Simulation summary

Q: What does r2SCAN+U give for Pb2Mn7O9 in Amm2?
A: The ρ is 5.71 g/cc and the energy relative to competing phases is 30 meV/atom.

Task: estimate the DFT (r2SCAN) result for LiCo2Ge in Fm-3m.
Answer: ρ 7.71 g/cc, energy relative to competing phases 98 meV/atom, atomisation energy per atom 3.80 eV/atom and Fermi-level density of states 0.37 per eV per atom

Task: estimate the DFT (r2SCAN) result for BaAuGe in P-6m2.
Answer: ρ 7.97 g/cc, atomisation energy per atom 3.84 eV/atom and Fermi-level density of states 0.79 per eV per atom

Task: estimate the DFT (r2SCAN) result for lithium pertechnetate in P21/c.
Answer: average volume per atom 18 Å³/atom

Q: What does DFT (PBEsol) give for PdZn in P4/mmm (with the lattice vectors of NiZn)?
A: The compression modulus is 387 GPa.

Q: What does SevenNet-l3i5 (machine-learned potential) give for ZrMoSi4 in P2?
A: The average volume per atom is 15 Å³/atom.

Q: What does DFT (r2SCAN) give for V3Zn5Al4 in I4/mmm?
A: The average volume per atom is 14 Å³/atom.

Task: estimate the PET-OMAD-S (machine-learned potential) result for Ti2RuCu in P4mm.
Answer: lowest optical-branch frequency at the BZ center (negative for an imaginary mode) 151.0 cm^-1

Q: What does r2SCAN+rVV10 give for beta-trilithium tantalate in C2/c?
A: The formation enthalpy is -2.7 eV/atom.

Measurements on YCo2 (Fd-3m) find a volume of 15.65 Å³/atom (diffraction).
Q: What does DFT (PBE) give for C15 YCo2?
A: The average volume per atom is 15 Å³/atom.

Q: What does DFT (LDA) give for a sheet of CuSbPCl in P3m1 (2 layers)?
A: The cleavage energy is 0.5 J/m^2.

When GaCuS2 (I-42d) is measured, the volume is 18.72 Å³/atom (diffraction).
Q: What does LAK give for GaCuS2 in P3m1?
A: The average volume per atom is 18 Å³/atom.

Q: What does DFT (r2SCAN) give for L12 PdCu3 in Pm-3m (biaxial ε∥ = +1.6%, (001) plane)?
A: The DOS within ~0.2 eV of EF is 0.351 states/eV per atom, the ħω_p (directional average) is 7.133 eV, the basal-plane Drude plasma energy ħω_p is 7.038 eV, the unscreened plasma frequency along c is 7.318 eV, the ⟨ρλ⟩ (orientational average) is 8.427 10⁻¹⁶ Ω m² and the ab-plane ρ × λ is 8.617 10⁻¹⁶ Ω m².

Task: estimate the Boltzmann equation in PET-OMat, on a structure that the potential relaxed and DFT didn't result for LiTm2PS2 in R3m (temperature: 300).
Answer: mean lattice thermal conductivity κL at 300 K (BTE, machine learning potential) 5.28 W/(m·K), κL along the highest-κL direction (BTE, MLIP, 300 K) 7.12 W/(m·K), phonon thermal conductivity κph in the direction where it is lowest, from the Boltzmann equation with an ML potential at 300 K 1.59 W/(m·K), max-to-min anisotropy ratio of the phonon thermal conductivity at 300 K from BTE calculations with a machine-learned force field 4.47, mean lattice contribution to the thermal conductivity at 300 K with all elements monoisotopic (Boltzmann equation, machine-learnt potential) 5.29 W/(m·K) and mode-averaged relative phonon linewidth ⟨Γ/ω⟩ (MLFF + BTE, 300 K) 2.3 %

Task: estimate the DFT (r2SCAN) result for YBC in Cmcm.
Answer: total magnetic moment per atom 0.0 μB/atom

Task: estimate the r2SCAN+rVV10, from the optical spectrum result for 1T-niobium(IV) telluride in P-3m1.
Answer: Drude plasma energy ħω_p 3.69 eV

Q: What does DFT (r2SCAN) give for Cd-site Al in CdZnNbVO7 in P1 (on 1 of 4 sublattice sites)?
A: The total magnetization of the cell is 1 μB and the maximum local spin moment is 0.682 μB.

Q: What does PET-OMAD-S (machine-learned potential) give for SiS2 in P3221?
A: The elastic constant C44 is 26.56 GPa, the VRH Poisson's ratio is 0.270, the longitudinal sound velocity vl (polycrystalline) is 4.995 km s⁻¹, the polycrystalline shear wave velocity is 2.803 km s⁻¹ and the Debye temperature from elastic constants is 336.8 K.

Q: What does DFT (PBE) give for sodium bismuth tetrafluoride in R-3m?
A: The formation enthalpy is -2.5 eV/atom.

Q: What does DFT (PBE) give for tetragonal tungsten silicide in I4/mmm (-3.6% biaxial strain in (001), no Poisson relaxation)?
A: The lowest optical-branch frequency at the BZ center (negative for an imaginary mode) is 302.8 cm^-1.

Q: What does r2SCAN+rVV10 give for LuGeTaO6 in P312?
A: The theoretical band-gap energy is 3.9 eV.

Q: What does DFT (r2SCAN) give for thortveitite-type Ca2As2O7 in C2/m?
A: The theoretical band-gap energy is 4.5 eV.

Task: estimate the DFT (r2SCAN) result for Sr3Ga2Si2 in Immm.
Answer: formation enthalpy -0.6 eV/atom

Q: What does DFT (r2SCAN) give for Mg2Zr in I4/mmm?
A: The average volume per atom is 22 Å³/atom.

Q: What does DFT (PBE) give for BaAuSi in P-6m2?
A: The ρ is 7.28 g/cc, the energy relative to competing phases is 41 meV/atom, the atomisation energy per atom is 3.76 eV/atom and the Fermi-level density of states is 0.71 per eV per atom.

Task: estimate the DFT (r2SCAN) result for 2H-molybdenum(IV) telluride.
Answer: theoretical Kane energy at the minimum direct band gap 1.45 eV

Q: What does DFT (PBEsol) give for CoPtBe2 in Fm-3m?
A: The ρph(300 K) along the most conductive axis is 3.01 μΩ-cm, the resistivity anisotropy ρ_max/ρ_min is 1.00 and the resistivity of a square wire of width 8 nm at 300 K is 12.8 μΩ-cm.

In experiments on Fe3Ga (Fm-3m), the ordered moment is 1.5 μB (for Fe, 298 K, site A).
Task: estimate the DFT (PBE) result for Fe3Ga in Pm-3n.
Answer: maximum on-site magnetic moment 2.30 μB, saturation magnetization 1.60 T, modulus of the electron spin polarization P(EF) 10 % and energetic preference for ferromagnetism over the lowest-lying alternative ordering 128 meV per magnetic atom

Q: What does a calculation of effective masses (r2SCAN on HSE06's structure, without spin-orbit coupling) give for Pb2ZrTiO6 in I4mm?
A: The average hole effective mass (r2SCAN) is 0.58 mₑ, the electron density-of-states effective mass is 2.42 mₑ, the minimum directional electron effective mass is 0.70 mₑ, the effective electron mass mn* in the direction of largest mass is 48.53 mₑ, the energy separation to the next conduction band at the CBM is 0.93 eV and the density of states effective mass of holes mdh is 1.01 mₑ.

Q: What does r2SCAN+rVV10 give for AgHgI3 in Cc (nonmagnetic calculation)?
A: The shear modulus μ is 5 GPa and the Young's modulus of elasticity is 14 GPa.

Measurements on CoSi2 (Fm-3m) at ambient pressure find a resistivity of 15 μΩ cm (single crystal, 298 K, high residual resistivity from defects).
Q: What does DFT (PBEsol) give for CaF2-type cobalt disilicide (at a pressure of 15 GPa)?
A: The resistivity ρ at 300 K is 7 μΩ-cm.

Q: What does MACE-MPA-0 (machine-learned potential) give for Fe2CoNi in Pmmm?
A: The Hill-averaged shear modulus GH is 50.43 GPa and the aggregate Young's modulus Y (VRH) is 135.8 GPa.